DFT results

Task: estimate the PET-OMAD-S (machine-learned potential) result for Ni₂Ti (#227) (-0.8% uniaxial deformation along [001]).
Answer: lowest q = 0 optical phonon frequency ν_opt (minus sign if imaginary) 30.67 1/cm

Q: What does PBEsol give for OTe₅Y₄ (#12)?
A: The average distance from the O site to its 6 nearest neighbors is 3.192 angstrom.

Task: estimate the r2SCAN + spin-orbit coupling result for holes in H-type La₂O₇Si₂ (#2) (remark: The holes are so heavy that they may hop rather than move in bands, which the calculation assumes).
Answer: maximum power factor divided by relaxation time at 300 K 2.9 ×10¹⁰ W/(m K² s) and maximum power factor divided by relaxation time at 600 K 2.8 ×10¹⁰ W/(m K² s)

Q: What does r2SCAN+rVV10 give for 1L-GaS/1L-ZrNCl?
A: The interface binding energy is 12.6 meV/Å^2, the interlayer distance d is 3.38 angstrom and the interface dipole is 0.0467 eV.

Q: What does r2SCAN+rVV10 give for C₁₀H₁₄Cl₆N₄Sn (#2)?
A: The 2p orbital population per N atom (occupied states) is 3.8, the normalized first moment of the occupied N 2p projected density of states about the VBM is -5.89 eV, the 1s orbital population per H atom (occupied states) is 0.6, the normalized first moment of the occupied H 1s projected density of states about the VBM is -6.51 eV, the 3p orbital population per Cl atom (occupied states) is 5.5 and the normalized first moment of the occupied Cl 3p projected density of states about the VBM is -1.80 eV.

Q: What does r2SCAN shifted to the HSE06 gap give for F₅O₂Pb₂V (#2)?
A: The E_onset (direct absorption, α = 1/μm) is 4.06 eV, the theoretical absorption onset relative to the band gap is 0.18 eV, the E_onset (direct absorption, α = 10/μm) is 4.36 eV, the α at 589 nm (direct transitions only) is 0.00 per μm and the limiting efficiency of a 0.5-micrometre-thick solar cell based on the direct absorption spectrum is 0.0 %.

Q: What does r2SCAN give for YMo2Al4 (I4/mmm)?
A: The shear modulus G is 93.0 GPa, the tensile modulus is 229 GPa, the Poisson coefficient is 0.23, the mass per unit volume is 5.36 g/cm3, the bulk modulus is 141 GPa and the universal elastic anisotropy index is 0.24.

Task: estimate the EV93 result for Fe₂Pt (#227) (FM configuration).
Answer: near-Fermi-level density of states (DOS, window half-width ≈ 0.2 eV) 0.719 states/eV per atom and largest local spin magnetic moment μ_spin 2.522 Bohr magnetons

Q: What does r2SCAN+U give for Cr₂NiO₂₄P₆V₃ (#1)?
A: The minimum P–O interatomic distance is 1.48 angstrom, the minimum V–O interatomic distance is 1.83 angstrom, the minimum Ni–O interatomic distance is 1.96 angstrom and the minimum Cr–O interatomic distance is 2.01 angstrom.

Task: estimate the r2SCANh result for HgO₁₁Ta₄ (#15).
Answer: total magnetic moment per atom 0.0 Bohr magnetons per atom

Q: What does r2SCAN give for Ir₂LaScTa (#119)?
A: The absolute value of the nuclear quadrupole coupling constant of scandium is 25.9 MHz, the frequency of the uppermost Sc NQR line is 5.55 MHz, the electric field gradient (EFG) Vzz at tantalum nuclei is 16.7 ×10²¹ V/m², the (Vxx − Vyy)/Vzz at the Ta site is 0.00, the absolute value of the nuclear quadrupole coupling constant of tantalum is 1284 MHz and the frequency of the uppermost Ta NQR line is 275 MHz.

Task: estimate the r2SCAN result for defect chalcopyrite HgIn2Te4 (I-4).
Answer: volume 36 Å³/atom
In the lab, it shows a volume of 33.81 Å³/atom (diffraction).

Q: What does r2SCANh give for Nb₂O₁₀Ra₅ (#36) (remark: without LO-TO splitting)?
A: The highest Γ-point phonon frequency is 793 1/cm.

Task: estimate the r2SCAN result for AuBaPdSn₂ (#129).
Answer: unscreened intraband plasma energy 4.33 eV, minimum Drude plasma frequency over polarization directions 2.49 eV, lowest-energy plasmon 11.07 eV, LSPR quality factor −ε′/ε″ (λ = 633 nm) 0.53, absorptance averaged over the solar spectrum in the opaque limit 39 % and visible light transmission (VLT) through a 10 nm film 40 %

Task: estimate the r2SCAN result for Li₂PdSn (#216).
Answer: mass per unit volume 6.24 g/cm3, E_hull (compound itself excluded from the hull) -28 meV/atom, atomization energy per atom 3.22 eV per atom and density of states at the Fermi level 0.33 per eV per atom

Task: estimate the PET-OMAD-S (machine-learned potential) result for ZrNbV4 (F-43m).
Answer: lowest q = 0 optical phonon frequency ν_opt (minus sign if imaginary) 134.1 1/cm

Q: What does r2SCAN give for Au₂Pd₂V (#139) (remark: metallic, and in good metals electrons carry most of the heat)?
A: The ratio of bulk modulus to shear modulus is 3.76, the longitudinal sound velocity vL is 3.97 km s⁻¹, the transverse elastic wave velocity vt is 1.76 km s⁻¹, the average acoustic velocity is 1.99 km s⁻¹, the Debye temperature is 236 K and the κph,min is 0.66 W m-1 K-1.

Task: estimate the r2SCAN+rVV10 result for CsTe₂Tl (#15).
Answer: mass per unit volume 5.60 g/cm3, E_hull (compound itself excluded from the hull) 30 meV/atom and atomization energy per atom 2.71 eV per atom

Task: estimate the SevenNet-0+D3(BJ) (machine-learned potential) result for ordered Zr₀.₅Ti₀.₅S₃ (#6).
Answer: volume 19 Å³/atom

Q: What does r2SCAN give for La2CrVS6 (P21/c)?
A: The rate of change of the band gap with pressure is -13.4 meV/GPa, the theoretical V(dE_g/dV) is 1.15 eV, the theoretical slope of the minimum direct gap vs. ln(V/V0) is 1.15 eV, the normalized volume derivative of the magnetic moment, (V/M)(dM/dV) is 0.33 and the bulk modulus is 85.6 GPa.

Task: estimate the r2SCAN result for MgO (R-3m) (at 600 K).
Answer: lattice component of thermal conductivity (κl) 9.9 W m-1 K-1, lattice thermal conductivity without isotope scattering 10 W m-1 K-1, κph with boundary scattering for 100 nm grains 8.8 W m-1 K-1, lattice heat diffusivity 2.4 mm²/s, isochoric heat capacity Cv 4.08 MJ/(m³ K) and anharmonic phonon linewidth as a percentage of phonon frequency (weighted by heat capacity) 2.7

Q: What does r2SCAN give for AuCuY (#63)?
A: The yttrium 4d density of states at the Fermi energy per eV per yttrium atom is 0.72, the copper 3d density of states at the Fermi energy per eV per copper atom is 0.069 and the gold 5d density of states at the Fermi energy per eV per gold atom is 0.036.

Task: estimate the r2SCAN + spin-orbit coupling result for CHF₂KO₄S₂ (#14).
Answer: spin-splitting energy ΔE (VB) 0.00 meV, linear-in-k valence-band spin-splitting parameter 0.00 eV Å, conduction-band spin splitting Δc 0.00 meV and coefficient α of the linear-in-k spin splitting in the conduction band 0.00 eV Å

Q: What does HSE06 give for the arsenic-boron pair (As_Si–B_Si) in 4H-CSi (#186)?
A: The binding energy Eb (isolated defects minus complex) for EF at the VBM is 0.27 eV, the binding energy Eb (isolated defects minus complex) for EF at midgap is 0.57 eV, the binding energy Eb (isolated defects minus complex) for EF at the CBM is 0.57 eV and the binding energy Eb (isolated defects minus complex) for neutral pair from neutral constituents is 3.41 eV.

Task: estimate the r2SCAN with HSE06 band edges result for a substitutional fluorine impurity at the oxygen site (F_O) in Ba₂CaO₆Te (#225) (at the allowed chemical potentials that minimize its formation energy).
Answer: defect formation energy with EF halfway between the VBM and CBM 0.95 eV

Q: What does r2SCAN+U give for C₂Na₂NiO₆ (#148)?
A: The E_form is -1.7 eV per atom.

Task: estimate the r2SCAN+rVV10 result for the cubic YN(100)/hexagonal ZnO(11-20) interface.
Answer: ideal work of separation 1.35 J/m^2, shortest nearest-neighbour distance across the interface 2.04 angstrom and interface dipole -1.51 eV

Q: What does r2SCAN+rVV10 give for AcBrClF (R3m)?
A: The rms vibrational amplitude of actinium in the c direction at 298 K is 0.176 angstrom, the r.m.s. amplitude of thermal vibration of Ac transverse to the c-axis at T = 298 K is 0.082 angstrom, the rms vibrational amplitude of bromine in the c direction at 298 K is 0.144 angstrom, the r.m.s. amplitude of thermal vibration of Br transverse to the c-axis at T = 298 K is 0.144 angstrom, the rms vibrational amplitude of chlorine in the c direction at 298 K is 0.141 angstrom and the r.m.s. amplitude of thermal vibration of Cl transverse to the c-axis at T = 298 K is 0.141 angstrom.

Task: estimate the r2SCAN result for CaGe₂S₄ (#62).
Answer: average QTAIM atomic volume of Ca 13.9 Å³, average QTAIM atomic volume of Ge 15.2 Å³ and average QTAIM atomic volume of S 31.4 Å³

Task: estimate the r2SCAN result for Cr₃Ir₅ (#139).
Answer: largest magnetic moment from the spin density integrated over an atomic sphere 2.64 Bohr magnetons

Q: What does r2SCAN give for ZnPtSbO6 (P-31c)?
A: The first moment of the normalized phonon density of states is 371 1/cm, the Debye temperature from the first moment of the phonon density of states is 712 K, the largest phonon band gap is 102 1/cm, the E_ZPE is 69.0 meV/atom and the specific heat cv at 298 K is 0.351 J g⁻¹ K⁻¹.

Q: What does r2SCAN+U give for Cr(Se2O5)(HSeO3) (Pnma)?
A: The electric field gradient (EFG) Vzz at chromium nuclei is 0.70 ×10²¹ V/m², the (Vxx − Vyy)/Vzz at the Cr site is 0.78, the absolute value of the nuclear quadrupole coupling constant of chromium is 2.54 MHz, the frequency of the uppermost Cr NQR line is 1.40 MHz, the electric field gradient (EFG) Vzz at hydrogen nuclei is 4.00 ×10²¹ V/m² and the (Vxx − Vyy)/Vzz at the H site is 0.11.